r2SCAN meta-GGA gives ScZn12 in I4/mmm a rms displacement at 298 K (Sc, c) of 0.090 Å, a rms displacement at 298 K (Sc, perpendicular to c) of 0.086 Å, a rms displacement at 298 K (Zn, c) of 0.115 Å and a rms displacement at 298 K (Zn, perpendicular to c) of 0.099 Å.
HSE06 hybrid DFT gives HgCdTe2 in Pmn21 a computed least direct gap of 0.72 eV, a computed band gap with spin-orbit coupling of 0.43 eV and a computed least direct gap with spin-orbit coupling of 0.43 eV.
BEEF-vdW gives InGaSbAs in Cc, #9 a highest zone-centre vibration of the computed cell of 223.9 cm⁻¹.
HSE06 hybrid DFT gives CuAuSiTe3 in Cc, #9 a computed least direct gap of 0.86 eV.
r2SCAN shifted to the HSE06 gap + SOC predicts that BiAlSe in P2_1/m, #11 has a computed onset above band gap of 0.14 eV, an onset of direct absorption at 10 per μm of 1.85 eV, a direct absorption at 589 nm of 18 per μm and an efficiency of an ideal solar cell 0.5 μm thick by direct absorption of 12.9 %.
MS0 predicts that a two-dimensional structure of InNbO3 has an ionization energy of 5.73 eV.
r2SCAN meta-GGA gives NbSbO5 in C2/c, #15 (remark: without LO-TO splitting) a highest zone-center phonon frequency of 912 cm-1.
r2SCAN meta-GGA gives Mg2C3 in C2/m a mean phonon frequency (Mg) of 264 cm-1 and a mean phonon frequency (C) of 660 cm-1.
PBEsol, Reuss's bound at 300 K, on the crystal relaxed again in that predicts that zinc-blende gallium arsenide has a bulk modulus of 68 GPa. Experimentally, GaAs (F-43m) has a bulk modulus of 75.5 GPa (zincblende, 300 K).
r2SCAN meta-GGA predicts that LaNdAl2O6 in I-42m, #121 has a density of 6.69 g/cm³ and an energy above competing phases of 4 meV/atom.
r2SCAN+rVV10 gives ZnFeAuSe3 in Pmn21 (remark: the magnetic order is undecided) a largest atomic moment of 3.20 μB, a magnetisation of 0.00 T, a size of the spin polarisation at Fermi level of 3 % and a lead of parallel spins over the best other order of -179.7 meV per magnetic atom.
DFT (PBEsol) predicts that Sc2MoO6 in I-42m, #121 (remark: without LO-TO splitting) has a highest zone-center phonon frequency of 956 cm-1.
r2SCAN meta-GGA predicts that the (101) facet of sodium triniobate in Ibam, #72 (half a plane of O termination above O) has a filled surface states above valence top of 0.24 eV and a tensile surface stress averaged over directions of 2.8 N/m.
HSE12s gives WSnS2Te2 in Cm, #8 a density of states within about 0.2 eV of the Fermi level of 0.281 states/eV per atom.
r2SCAN + SOC predicts that MnCoRhGa in F-43m, #216 has an orbital moments (spins along [1 −1 1], Rh) of -0.004 μB and an orbital moments (spins along [110], Rh) of -0.003 μB.
PBEsol+D3 gives ordered GaTe0.5Se0.5 in P6_3mc, #186 a computed band gap of 0.49 eV. Experimentally, GaTe0.5Se0.5 (alloy, monoclinic, C2/m) has a band gap of 1.8 eV (nanostructure, photoluminescence).
r2SCAN meta-GGA gives ScMgRuPt in F-43m, #216 a computed band gap with spin-orbit coupling of 0.00 eV.
r2SCAN meta-GGA gives NbZnAl in Amm2, #38 an elastic constant (C44) of 114 GPa, an elastic constant (C55) of 110 GPa and an elastic constant (C66) of 112 GPa.
r2SCAN+rVV10 predicts that AgBiP2S6 in P-1, #2 has a net magnetic moment of 0.00 μB/atom.
r2SCAN+U predicts that FeB2O4 in P-1, #2 has a bulk modulus of 177 GPa.
r2SCAN meta-GGA predicts that Mg6Pd in Cmcm, #63 has a resistivity times mean free path along worst axis of 17.8 ×10⁻¹⁶ Ω m².
r2SCAN meta-GGA predicts that BaIrB in Cmce, #64 has a permittivity at 633 nm (ε1) of 4.6 and a permittivity at 633 nm (ε2) of 13.
r2SCAN meta-GGA gives ordered Ta1.5Nb1.5Ir in R32, #155 an interband ε2 (3 eV) of 19 and an interband ε2 (5 eV) of 11.
r2SCAN + SOC predicts that Y5FeAg2 in Pbam has a magnetic anisotropy constant of 0.053 MJ/m³ and a magnetic anisotropy energy of 0.068 meV per magnetic atom.